{"compound": "CoRh2GeO6", "space_group": "R3", "method": "r2SCAN+U", "pressure coefficient of the band gap dE_g/dP [meV/GPa]": 13.4, "computed band gap volume deformation potential [eV]": -3.03, "computed dE_g^dir/d ln V [eV]": -2.62, "d ln μ/d ln V of the magnetic moment μ": 0.00, "bulk modulus (K) [GPa]": 226}
{"compound": "C13H16N2O3", "space_group": "P-1", "method": "r2SCAN+rVV10", "pressure coefficient of the band gap dE_g/dP [meV/GPa]": -88.7, "computed band gap volume deformation potential [eV]": 1.30, "computed dE_g^dir/d ln V [eV]": 0.90, "bulk modulus (K) [GPa]": 14.6}
{"compound": "C6H12N2S4", "space_group": "C2/m", "method": "r2SCAN+rVV10", "pressure coefficient of the band gap dE_g/dP [meV/GPa]": -185, "computed band gap volume deformation potential [eV]": 2.13, "computed dE_g^dir/d ln V [eV]": 2.06, "bulk modulus (K) [GPa]": 11.5}
{"compound": "C10H18O4Sn2", "space_group": "P-1", "method": "r2SCAN+rVV10", "pressure coefficient of the band gap dE_g/dP [meV/GPa]": -63.9, "computed band gap volume deformation potential [eV]": 0.74, "computed dE_g^dir/d ln V [eV]": 0.74, "bulk modulus (K) [GPa]": 11.6}
{"compound": "BaSb2F12", "space_group": "P-1", "method": "r2SCAN+rVV10", "pressure coefficient of the band gap dE_g/dP [meV/GPa]": -5.8, "computed band gap volume deformation potential [eV]": 0.16, "computed dE_g^dir/d ln V [eV]": 0.16, "bulk modulus (K) [GPa]": 27.5}
{"compound": "Rb2AgCl3", "space_group": "Pnma", "measured": "bulk modulus 19.5 GPa (single crystal, 293 K, single-crystal X-ray diffraction in a diamond anvil cell)", "method": "r2SCAN+rVV10", "pressure coefficient of the band gap dE_g/dP [meV/GPa]": 56.8, "computed band gap volume deformation potential [eV]": -1.19, "computed dE_g^dir/d ln V [eV]": -1.19, "bulk modulus (K) [GPa]": 21.0}
{"compound": "Cs2GeTe4", "space_group": "Pnma", "method": "r2SCAN+rVV10", "pressure coefficient of the band gap dE_g/dP [meV/GPa]": -81.7, "computed band gap volume deformation potential [eV]": 1.35, "computed dE_g^dir/d ln V [eV]": 1.17, "bulk modulus (K) [GPa]": 16.6}
{"compound": "C14H9Cu2N5S2", "space_group": "P21", "method": "r2SCAN+rVV10", "pressure coefficient of the band gap dE_g/dP [meV/GPa]": -2.7, "computed band gap volume deformation potential [eV]": 0.05, "bulk modulus (K) [GPa]": 20.2}
{"compound": "C4H2O4N2", "space_group": "P21/c", "method": "r2SCAN+rVV10", "pressure coefficient of the band gap dE_g/dP [meV/GPa]": -56.3, "computed band gap volume deformation potential [eV]": 1.40, "computed dE_g^dir/d ln V [eV]": 1.42, "bulk modulus (K) [GPa]": 24.8}
{"compound": "RhAsSe", "space_group": "P213", "method": "r2SCAN", "pressure coefficient of the band gap dE_g/dP [meV/GPa]": 20.6, "computed band gap volume deformation potential [eV]": -2.94, "computed dE_g^dir/d ln V [eV]": -2.07, "bulk modulus (K) [GPa]": 143}
{"compound": "Er3CuSiS7", "space_group": "P63", "method": "r2SCAN", "remark": "4f levels left out", "pressure coefficient of the band gap dE_g/dP [meV/GPa]": -49.5, "computed band gap volume deformation potential [eV]": 3.58, "computed dE_g^dir/d ln V [eV]": 3.04, "bulk modulus (K) [GPa]": 72.3}
{"compound": "BaCuSi2P3", "space_group": "P21/m", "method": "r2SCAN", "pressure coefficient of the band gap dE_g/dP [meV/GPa]": -105, "computed band gap volume deformation potential [eV]": 4.17, "computed dE_g^dir/d ln V [eV]": 3.70, "bulk modulus (K) [GPa]": 39.5}
{"compound": "Hg3OCl4", "space_group": "P213", "method": "r2SCAN", "pressure coefficient of the band gap dE_g/dP [meV/GPa]": -25.7, "computed band gap volume deformation potential [eV]": 0.56, "computed dE_g^dir/d ln V [eV]": 0.13, "bulk modulus (K) [GPa]": 21.8}
{"compound": "Ag3TaTe4", "space_group": "P-43m", "method": "r2SCAN+rVV10", "pressure coefficient of the band gap dE_g/dP [meV/GPa]": -31.7, "computed band gap volume deformation potential [eV]": 0.71, "computed dE_g^dir/d ln V [eV]": 0.50, "bulk modulus (K) [GPa]": 22.4}
{"compound": "CaMg5S6", "space_group": "C2/m", "method": "r2SCAN", "pressure coefficient of the band gap dE_g/dP [meV/GPa]": 28.8, "computed band gap volume deformation potential [eV]": -2.17, "computed dE_g^dir/d ln V [eV]": -2.87, "bulk modulus (K) [GPa]": 75.4}
{"compound": "NaGdTiO4", "space_group": "Pbcm", "method": "r2SCAN", "pressure coefficient of the band gap dE_g/dP [meV/GPa]": 24.5, "computed band gap volume deformation potential [eV]": -2.89, "computed dE_g^dir/d ln V [eV]": -2.89, "d ln μ/d ln V of the magnetic moment μ": 0.01, "bulk modulus (K) [GPa]": 118}
{"compound": "Na3PaF8", "space_group": "I4/mmm", "method": "r2SCAN", "pressure coefficient of the band gap dE_g/dP [meV/GPa]": 25.2, "computed band gap volume deformation potential [eV]": -1.24, "computed dE_g^dir/d ln V [eV]": -1.27, "bulk modulus (K) [GPa]": 49.1}
{"compound": "anhydrous calcium sulfate", "space_group": "P6422", "measured": "CaSO4 (anhydrite, Cmcm): bulk modulus 54.9 GPa (single crystal, 298 K, adiabatic)", "method": "r2SCAN", "pressure coefficient of the band gap dE_g/dP [meV/GPa]": 62.2, "computed band gap volume deformation potential [eV]": -4.07, "computed dE_g^dir/d ln V [eV]": -4.07, "bulk modulus (K) [GPa]": 65.5}
{"compound": "LiGeBS4", "space_group": "I-4", "method": "r2SCAN", "pressure coefficient of the band gap dE_g/dP [meV/GPa]": 8.2, "computed band gap volume deformation potential [eV]": -0.38, "computed dE_g^dir/d ln V [eV]": -2.51, "bulk modulus (K) [GPa]": 46.3}
{"compound": "CaHo2S4", "space_group": "Pnma", "method": "r2SCAN", "remark": "4f levels left out", "pressure coefficient of the band gap dE_g/dP [meV/GPa]": -47.7, "computed band gap volume deformation potential [eV]": 3.27, "computed dE_g^dir/d ln V [eV]": 3.27, "bulk modulus (K) [GPa]": 68.7}
{"compound": "MgVO3", "space_group": "Cmcm", "method": "r2SCAN+U", "pressure coefficient of the band gap dE_g/dP [meV/GPa]": 4.2, "computed band gap volume deformation potential [eV]": -0.50, "computed dE_g^dir/d ln V [eV]": -0.41, "d ln μ/d ln V of the magnetic moment μ": 0.27, "bulk modulus (K) [GPa]": 120}
{"compound": "Cu4PbP10", "space_group": "R3m", "method": "r2SCAN", "pressure coefficient of the band gap dE_g/dP [meV/GPa]": -34.9, "computed band gap volume deformation potential [eV]": 2.74, "computed dE_g^dir/d ln V [eV]": 1.65, "bulk modulus (K) [GPa]": 78.3}
{"compound": "tetragonal CsAuCl3 perovskite", "space_group": "I4/mmm", "method": "r2SCAN+rVV10", "pressure coefficient of the band gap dE_g/dP [meV/GPa]": -240, "computed band gap volume deformation potential [eV]": 4.96, "computed dE_g^dir/d ln V [eV]": 4.57, "bulk modulus (K) [GPa]": 20.6}
{"compound": "SrAu(SeO3)2", "space_group": "C2/c", "method": "r2SCAN", "pressure coefficient of the band gap dE_g/dP [meV/GPa]": 2.1, "computed band gap volume deformation potential [eV]": -0.08, "computed dE_g^dir/d ln V [eV]": -0.22, "d ln μ/d ln V of the magnetic moment μ": -0.03, "bulk modulus (K) [GPa]": 40.8}
{"compound": "Ba4La2Cu6O13", "space_group": "Fmmm", "method": "r2SCAN", "pressure coefficient of the band gap dE_g/dP [meV/GPa]": 5.7, "computed band gap volume deformation potential [eV]": -0.59, "d ln μ/d ln V of the magnetic moment μ": 1.54, "bulk modulus (K) [GPa]": 104}
{"compound": "C10H10CdCl4N2", "space_group": "C2/c", "method": "r2SCAN+rVV10", "pressure coefficient of the band gap dE_g/dP [meV/GPa]": 23.8, "computed band gap volume deformation potential [eV]": -0.56, "computed dE_g^dir/d ln V [eV]": -0.63, "bulk modulus (K) [GPa]": 23.6}
{"compound": "Ba3ZrTi2O9", "space_group": "P-3m1", "method": "r2SCAN", "pressure coefficient of the band gap dE_g/dP [meV/GPa]": 16.5, "computed band gap volume deformation potential [eV]": -2.87, "computed dE_g^dir/d ln V [eV]": -2.10, "bulk modulus (K) [GPa]": 174}
{"compound": "AgZnAlF6", "space_group": "P-31c", "method": "r2SCAN", "pressure coefficient of the band gap dE_g/dP [meV/GPa]": -53.0, "computed band gap volume deformation potential [eV]": 2.74, "computed dE_g^dir/d ln V [eV]": 2.74, "bulk modulus (K) [GPa]": 51.6}
{"compound": "FeGa2SeS3", "space_group": "P1", "method": "r2SCAN", "pressure coefficient of the band gap dE_g/dP [meV/GPa]": -12.7, "computed band gap volume deformation potential [eV]": 0.59, "computed dE_g^dir/d ln V [eV]": 0.41, "d ln μ/d ln V of the magnetic moment μ": 0.07, "bulk modulus (K) [GPa]": 46.1}
{"compound": "C10H6Cd2O10", "space_group": "C2/c", "method": "r2SCAN+rVV10", "pressure coefficient of the band gap dE_g/dP [meV/GPa]": -96.3, "computed band gap volume deformation potential [eV]": 3.35, "computed dE_g^dir/d ln V [eV]": 3.45, "bulk modulus (K) [GPa]": 34.8}
{"compound": "C10H22Br2N2", "space_group": "C2/c", "method": "r2SCAN+rVV10", "pressure coefficient of the band gap dE_g/dP [meV/GPa]": 131, "computed band gap volume deformation potential [eV]": -1.60, "computed dE_g^dir/d ln V [eV]": -1.68, "bulk modulus (K) [GPa]": 12.2}
{"compound": "caesium tetrafluoroaluminate", "space_group": "P-62m", "method": "r2SCAN", "pressure coefficient of the band gap dE_g/dP [meV/GPa]": 132, "computed band gap volume deformation potential [eV]": -4.80, "computed dE_g^dir/d ln V [eV]": -4.99, "bulk modulus (K) [GPa]": 36.2}